When ScIrB2O6 (space group R-3) is calculated with DFT (r2SCAN), the volume is 10 Å^3/atom.

When ordered Rb2S0.5Te0.5 (space group R-3m) is calculated with DFT (PBEsol), the volume is 44 Å^3/atom.

We ran DFT (r2SCAN) on AmPa2O7 (space group R-3m) and found that its volume is 13 Å^3/atom.

We ran PET-OMat-S (machine-learned potential) on ZnLiNaSe2 (space group P3m1) and found that its volume is 22 Å^3/atom.

When Ga3InPt2Ca2 (space group Cm) is calculated with DFT (r2SCAN), the volume is 20 Å^3/atom.

We ran DFT (r2SCAN) on Pt8LaCa3 (space group P3m1) and found that its volume is 19 Å^3/atom.

We ran DFT (r2SCAN) on AlCuY (space group P-62m) and found that its volume is 19 Å^3/atom.

We ran DFT (r2SCAN) on CrBaNaH6 (space group F-43m) and found that its volume is 13 Å^3/atom.

We ran DFT (r2SCAN) on Zn2Co3Nb2 (space group R-3m) (spins ferromagnetic) and found that its volume is 14 Å^3/atom.

We ran DFT (r2SCAN) on ThY2Si4 (space group Immm) and found that its volume is 21 Å^3/atom.

We ran DFT (r2SCAN) on Cd5Y4La (space group P4/mmm) and found that its volume is 27 Å^3/atom.

When GaInRb2As2O (space group Cm) (at 1 GPa) is calculated with PET-OMAD-S+D3(BJ) (machine-learned potential), the volume is 23 Å^3/atom.

When Ga3Fe2Ba (space group Cmcm) is calculated with DFT (r2SCAN), the volume is 19 Å^3/atom.

When Nb2MgSi (space group Pmc2_1) is calculated with DFT (r2SCAN), the volume is 18 Å^3/atom.

We ran DFT (r2SCAN) on Ga3ZnPt4Ca2 (space group P-4m2) and found that its volume is 18 Å^3/atom.

When Ti2Nb2SeS (space group Imma) is calculated with r²SCAN+D3(BJ), the volume is 18 Å^3/atom.

When Ta2Mo4C3N3 (space group P3m1) is calculated with hybrid DFT (HSE06), the volume is 10 Å^3/atom.

When UBr2F (space group R3m) is calculated with r²SCAN+rVV10, the volume is 26 Å^3/atom.

We ran DFT (r2SCAN) on Sr10N4SeS3 (space group P1) (-3% biaxial strain in the (010) plane) and found that its volume is 24 Å^3/atom.

We ran rVV10 on W3VSe4Te4 (space group Pmm2) and found that its volume is 24 Å^3/atom.

When Al6GaCu7O14 (space group P6_3/m) is calculated with DFT (r2SCAN), the volume is 10 Å^3/atom.

We ran HSE12+SOC on CuScHf (space group P4/mmm) and found that its volume is 19 Å^3/atom.

We ran TM on NbAsP (space group P-1) and found that its volume is 17 Å^3/atom.

We ran DFT (r2SCAN) on GeO2 (space group I4_1/amd) and found that its volume is 10 Å^3/atom. Experimentally, GeO2 (P42/mnm) has a volume of 9.26 Å³/atom (diffraction).

We ran DFT (r2SCAN) on monoclinic Ag2CO3 and found that its volume is 13 Å^3/atom. When it is measured, the volume is 12.57 Å³/atom (diffraction).

When TiV2SiC4 (space group P3m1) (+1.5% uniaxial strain along [0001]) is calculated with DFT (r2SCAN), the volume is 12 Å^3/atom.

We ran r²SCAN+rVV10 on C7H15BF3N3O3S (space group P-1) and found that its volume is 9 Å^3/atom.

When ZnS (space group P3m1) (at 2 GPa) is calculated with Stillinger-Weber (force field), the volume is 19 Å^3/atom. Experiment gives ZnS (4-layer polytype, P63mc) at ambient pressure a volume of 19.81 Å³/atom (diffraction).

When NaPaOS2 (space group Cmcm) is calculated with DFT (r2SCAN), the volume is 20 Å^3/atom.

We ran DFT (PBEsol) on Al2InScN4 (space group Cm) and found that its volume is 10 Å^3/atom.

When Fe5WTi2B2 (space group P4/mbm) is calculated with DFT (r2SCAN), the volume is 11 Å^3/atom.

When Cd2Cs2SSe2 (space group C2/m) (+1% biaxial strain in the (100) plane) is calculated with SevenNet-0+D3(BJ) (machine-learned potential), the volume is 34 Å^3/atom.